Within DFT-r2SCAN, Sn₂GaPd₉ (#107) is found to have an E_form of -0.48 eV atom⁻¹.

Within r2SCAN+D4, CoGa3 (P42/mnm) is found to have an E_form of -0.20 eV atom⁻¹. Experimentally, it has a formation enthalpy of -117.6 kJ/mol (powder, 298 K, direct synthesis calorimetry).

Within DFT-r2SCAN, Co₂FeHf₈ (#12) is found to have a D(E_F) of 0.61 per eV per atom.

Within DFT-HSE06, B substituting for C (B_C) in SiC (silicon carbide) (#156) (Wyck. 1b, frac. coords. 1/3 2/3 0.35) is found to have a (+1/0) level relative to the valence band maximum of 0.02 eV, a (+1/0) level's depth below the conduction band minimum of 2.62 eV, a (0/-1) level relative to the valence band maximum of 0.72 eV and a (0/-1) level's depth below the conduction band minimum of 1.92 eV. Experiment gives SiC (4H, P63mc) a defect level above the valence band of 0.29 eV (for B, acceptor) and a defect level above the valence band of 0.35 eV (for B, acceptor, shallow level).

Within DFT-r2SCAN, Ga2B3 (C2/m) is found to have a total magnetic moment per atom of 0.00 μB per atom.

Within DFT-r2SCAN, ScPd2Au6 (C2/m) is found to have an ε_2^inter(0.5 eV) of 60, an ε_2^inter(0.75 eV) of 43, an ε_2^inter(1 eV) of 33, an ε_2^inter(1.25 eV) of 27, an ε_2^inter(1.5 eV) of 21 and an ε_2^inter(2 eV) of 18.

Cu₆YO₈ (#225) was studied in r2SCAN+U, where its m_net per magnetic atom (spins free to rotate) equals 0.17 μB.

The Ga–Ga complex (Ga_Sn–Ga_Sn) in alpha-tin monoxide (#129) was studied in DFT-r2SCAN, where its binding energy of the complex for Ga_Sn[-1] + Ga_Sn[-1] → (Ga_Sn–Ga_Sn)[-2] (positive if bound) equals -0.19 eV.

Within DFT-r2SCAN, Ta₆Si₅ (#72) is found to have an avg. Bader vol. (Ta) of 14.6 Å^3 and an avg. Bader vol. (Si) of 16.5 Å^3.

Ni₂AgS₄ (#227) was studied in DFT-r2SCAN, where its total magnetic moment per atom equals 0.14 μB per atom.

Within r2SCAN + spin-orbit coupling, Co₂CrMo (#225) is found to have a total spin magnetisation (μ₀M_spin) of 1.37 T.

Within a fit to the RPA's screening (on r2SCAN's bands), Y₂SO₆ (#19) is found to have a screening parameter μ of 1.46 Å⁻¹.

An O vacancy (V_O) in CsOH (cesium hydroxide) (#62) (in the growth environment that most promotes this defect) was studied in r2SCAN with HSE06 band edges (remark: further charges may be stable), where its formation energy (E_F = E_g/2) equals 0.02 eV.

the Si/Ge heterojunction grown on Si₀.₉₃₇₅Sn₀.₀₆₂₅(001) was studied in HSE06 + spin-orbit coupling, where its conduction band offset of Ge with respect to Si equals 0.588 eV, its valence band offset of Si with respect to Ge equals -0.890 eV, its theoretical band gap of Si equals 0.918 eV and its theoretical band gap of Ge equals 0.616 eV. In the lab, the interface of Ge with Si shows a conduction band offset of 0.16 eV (Si's edge is the higher, average over several interfaces, amorphous or crystalline overlayers, photoemission). In the lab, the interface of Si with Ge shows a valence band offset of 0.228 eV (in size, 298 K, n-Ge on p-Si heterojunction, capacitance-voltage).

Al₅CuCoLa (#44) was studied in DFT-r2SCAN, where its bulk modulus B_0 equals 98 GPa.

LaSr₂N₂ (#166) was studied in r2SCAN+rVV10, where its average Bader charge of Sr equals 1.00 e, its average Bader charge of La equals 1.81 e and its average Bader charge of N equals -1.90 e.

Ta₄ZnTe₄Se₄ (#216) was studied in DFT-HSE06, where its theoretical E_g^dir equals 1.04 eV, its theoretical band gap including spin-orbit coupling equals 0.52 eV and its theoretical minimum direct band gap with spin-orbit coupling equals 0.92 eV.

Within DFT-r2SCAN, UCrS₃ (#62) is found to have an unscreened Drude plasma energy of 1.17 eV, a minimum principal-axis bare plasma energy ħω_p,min of 0.45 eV, a lowest plasmon energy of 19.07 eV, a percentage of solar radiation absorbed by an opaque slab of 72 %, a VLT (10 nm film) of 63 % and a width of the energy range where the principal components of Re ε differ in sign of 0.12 eV.

The (0001) surface of SnZnSm (#194) (a half-occupied layer of Sm termination above Sn) was studied in DFT-r2SCAN, where its workfunction equals 2.06 eV.

Zn₃CdSeTe₃ (#38) (ε_biax = +0.5% in the (010) plane) was studied in DFT-PBEsol (remark: doubtful), where its low-frequency dielectric constant equals 11.7.

Within DFT-r2SCAN, TiHfCa₂As₄ (#10) is found to have a theoretical band gap of 0.00 eV.

MgCu₂SiSe₃S (#8) was studied in r2SCAN+rVV10, where its max. AOFM for longitudinal acoustic waves equals 6.90 10⁻¹⁵ s³/kg, its highest value of the Brillouin figure n⁷p²/(ρv) equals 203.9 10⁻⁹ m² s/kg, its pressure coefficient of the mean refractive index equals -0.60 10⁻³ per GPa and its stress-optical constant C_max equals 34.58 per TPa.

Within DFT-r2SCAN, FeMnTi₄ (#123) is found to have a total magnetic moment per atom of 0.37 μB per atom.

Within DFT-HSE06, N substituting for Te (N_Te) in Ge₂TeSe (#160) is found to have a (0/-1) level relative to the valence band maximum of 0.01 eV and a (0/-1) level's depth below the conduction band minimum of 0.44 eV.